{"compound": "Li7Au2", "space_group": "P-31m", "method": "LDA", "cell volume per atom [Å^3/atom]": 15.5}
{"compound": "TiH2(101) on a Ba4Ta2O9(0001) substrate", "method": "r2SCAN+rVV10", "remark": "this method failed a lab check: work of separation", "separation work [J/m²]": 0.23}
{"compound": "Li2HgP4O12", "space_group": "P21/c", "method": "r2SCAN", "mercury 5d occupation number per atom": 9.9, "mercury 5d band centre (filled states only, valence band top at zero) [eV]": -4.12, "phosphorus 3p occupation number per atom": 1.1, "phosphorus 3p band centre (filled states only, valence band top at zero) [eV]": -5.70, "oxygen 2p occupation number per atom": 5.0, "oxygen 2p band centre (filled states only, valence band top at zero) [eV]": -2.93}
{"compound": "Ba3V2Se3S4", "space_group": "P63", "method": "r2SCAN+rVV10", "m* of holes parallel to the (001) plane [m₀]": 21, "c-axis hole effective mass [m₀]": 0.62}
{"compound": "CrRh3Zn2", "space_group": "Cmmm", "method": "r2SCAN", "largest local spin moment inside an integration sphere [Bohr magnetons]": 2.52}
{"compound": "BaMgTe2", "space_group": "Pnma", "system": "I incorporated on the Te sublattice, site 4c at 0.13 0.25 0.75, in the growth that favours it most", "method": "r2SCAN+rVV10 with HSE06 band edges", "formation energy in the +1 charge state with the Fermi level at the valence band maximum [eV]": -1.17, "formation energy in the 0 charge state with the Fermi level at the valence band maximum [eV]": 0.77, "formation energy in the -1 charge state with the Fermi level at the valence band maximum [eV]": 3.26}
{"compound": "Ba10CaLa", "space_group": "I4/mmm", "system": "-2% biaxial strain in the (100) plane", "method": "MACE-MPA-0 (machine-learned potential)", "lowest Γ-point phonon frequency excluding acoustic modes (imaginary reported as negative) [1/cm]": 24.26}
{"compound": "MnB", "space_group": "Cmcm", "system": "double counting: fixed, bands: r2scan, kelvin: 600", "method": "r2SCAN+DMFT at 600 K with a fixed double counting", "magnetic-ion contribution to the states at the poorer edge of the DMFT gap (0 if there is no gap or a wide band sets it) [%]": 0.00}
{"compound": "GdCo2Si2", "space_group": "I4/mmm", "system": "(001) slab, Si-terminated, with 2 Co beneath and, on the other side, Gd-terminated, with Si beneath", "method": "r2SCAN", "surface energy γ̄ (mean of top and bottom surfaces) [J/m²]": 1.77, "average of the principal surface stresses (mean of both faces, tension positive) [N/m]": 0.7}
{"compound": "ZrCuAu2Zn2", "space_group": "P-3m1", "method": "r2SCAN", "plasma energy ħω_p [eV]": 4.64, "root mean square (RMS) electron velocity on the Fermi surface [×10⁵ m/s]": 4.65, "ρ0λ product [×10⁻¹⁶ Ω m²]": 12.1, "plasma frequency along the direction where it is lowest [eV]": 4.18, "max. plasma freq. [eV]": 4.85, "ρλ along the most favorable axis [×10⁻¹⁶ Ω m²]": 11.1}
{"compound": "WPt9Al2", "space_group": "P4/mmm", "method": "r2SCAN", "DOS at the Fermi level [per eV per atom]": 0.49}
{"compound": "LaPdAl4", "space_group": "Cmcm", "method": "r2SCAN", "elastic constant C11 [GPa]": 169, "elastic constant C12 [GPa]": 41.3, "elastic constant C13 [GPa]": 65.1, "elastic constant C22 [GPa]": 166, "elastic constant C23 [GPa]": 44.8, "elastic constant C33 [GPa]": 142}
{"compound": "CaLaCu4", "space_group": "Immm", "method": "r2SCAN", "resistivity temperature coefficient α at 300 K [% per K]": 0.35, "volume resistivity at 77 K [uOhm cm]": 5.4, "8 nm wire resistivity at 300 K along the best of three axes [uOhm cm]": 31, "current-weighted average electron MFP ⟨ℓ⟩ at 300 K [nm]": 5.7, "Drude lifetime τD at T = 300 K [fs]": 9.4, "electronic thermal conductivity κe at 300 K estimated using the Wiedemann-Franz law [W/(m·K)]": 28}
{"compound": "Mn2CuCd", "space_group": "F-43m", "system": "on the lattice of Mn2CuIn", "method": "r2SCAN", "theoretical band gap [eV]": 0.00}
{"compound": "ceria (CeO2)", "expt.": "formation enthalpy -1088.7 kJ/mol (298 K)", "method": "r2SCAN", "E_form [eV atom⁻¹]": -3.72}
{"compound": "Fr2KAsH2F4", "space_group": "I4/mmm", "method": "MS-PBEl", "cell volume per atom [Å^3/atom]": 21.6}
{"compound": "ZrIn31Sn16S16", "space_group": "P2", "method": "r2SCAN+rVV10", "remark": "the magnetic order is undecided", "largest local moment [Bohr magnetons]": 0.37, "net magnetization [T]": 0.01, "Fermi-level spin polarization magnitude [%]": 81, "ferromagnetic stabilization energy relative to the lowest competing magnetic order [meV per magnetic atom]": -1}
{"compound": "La2Zr2O7", "space_group": "Fd-3m", "expt.": "shear modulus 94.2 GPa (pyrochlore, ceramic, 298 K, fully dense value, ultrasonic pulse-echo), Young's modulus 236.2 GPa (polycrystal, 95.5% dense, pulse-echo)", "method": "r2SCAN", "shear modulus G [GPa]": 89, "E [GPa]": 228}
{"compound": "BaCoTe2O8", "space_group": "C2/m", "method": "r2SCAN+U", "effective electron mass in the b direction [m₀]": 0.50, "electron effective mass at 14° from c* [m₀]": 0.57, "effective electron mass at 14° to the a direction [m₀]": 0.58}
{"compound": "ZrAg2", "space_group": "I4/mmm", "method": "r2SCAN", "bare Drude plasma energy [eV]": 2.96, "lowest bare plasma energy over all polarisations [eV]": 2.36, "lowest bulk plasmon energy [eV]": 11.04, "localized surface plasmon resonance quality factor −ε1/ε2 at 633 nm": 0.09, "solar energy absorption of an opaque layer [%]": 45, "visible light transmittance of a 10 nm film [%]": 26}
{"compound": "Cd3Ag3Al2", "space_group": "P-62m", "method": "LAK", "remark": "doubtful: it includes the strain energy of another functional's geometry", "E_form [eV atom⁻¹]": 0.17}
{"compound": "Ba2HgGe", "space_group": "Fm-3m", "method": "r2SCAN", "D_calc [g/cm³]": 6.634, "nearest-neighbor distance averaged over all atoms [angstrom]": 3.545, "length of lattice vector a [angstrom]": 8.186, "Ba-site bond length averaged over the 8 nearest neighbours [angstrom]": 3.545}
{"compound": "Cu2HfTeSeS", "space_group": "C2/m", "method": "r2SCAN", "tellurium 5p band centre (filled states only, valence band top at zero) [eV]": -3.78, "selenium 4p occupation number per atom": 4.6, "selenium 4p band centre (filled states only, valence band top at zero) [eV]": -3.58, "sulfur 3p occupation number per atom": 4.7, "sulfur 3p band centre (filled states only, valence band top at zero) [eV]": -4.50}
{"compound": "Ir2AgSn4", "space_group": "R-3m", "method": "r2SCAN", "tin 5p occupation number per atom": 2.5, "tin 5p band centre (filled states only, Fermi level at zero) [eV]": -3.56}
{"compound": "Tl2VBr4F2", "space_group": "I4/mmm", "method": "r2SCAN+U+rVV10", "average Bader volume of Tl [Å3]": 29.6, "average Bader volume of V [Å3]": 8.3, "average Bader volume of Br [Å3]": 33.2, "average Bader volume of F [Å3]": 16.4}
{"compound": "Cd(BH4)2", "space_group": "P42nm", "system": "mobile holes (h⁺)", "method": "HSE06 with spin–orbit coupling", "Seebeck coefficient at 600 K and a carrier concentration of 1e+18 cm⁻³ [uV/K]": 781, "Seebeck coefficient at 600 K and a carrier concentration of 1e+19 cm⁻³ [uV/K]": 583, "Seebeck coefficient at 600 K and a carrier concentration of 1e+20 cm⁻³ [uV/K]": 387, "Seebeck coefficient at 600 K and a carrier concentration of 1e+21 cm⁻³ [uV/K]": 206}
{"compound": "Ho3GaS6", "space_group": "Cmc21", "system": "(110) surface, ending in S over Ho, from the bulk band edges", "method": "HSE06", "remark": "4f levels left out", "conduction band minimum below the vacuum level [eV]": 3.27}
{"compound": "HfZrO4", "space_group": "Pc", "system": "Mg–La complex (Mg_Hf–La_Zr), an ordered alloy", "method": "HSE06", "remark": "the host may rearrange around La_Zr–Mg_Hf(+1)", "total magnetization for charge state q = +1 [Bohr magnetons]": 2}
{"compound": "RbAgAu2Se2", "space_group": "C2/m", "method": "optB88-vdW", "E_form [eV atom⁻¹]": -0.43}
{"compound": "Zr2Si", "space_group": "I4/mmm", "system": "(001) slab, 7.6 Å film", "method": "PBEsol", "electronic density of states near the Fermi level (within about 0.2 eV) [states/eV per atom]": 1.121}
{"compound": "Rb2PtH4", "space_group": "I4/mmm", "method": "HSE06", "E_form [eV atom⁻¹]": -0.47}
{"compound": "amorphous Ta2O5", "system": "Gd on Ta's site, mean over sites", "method": "HSE06", "remark": "this method missed its lab check; a learned potential made the glass; only 1 of 6 sites gave a value", "ε_vert(-1→0) − E_VBM [eV]": 0.00, "vertical charge transition level below the CBM, charge -1 to 0 [eV]": 4.88}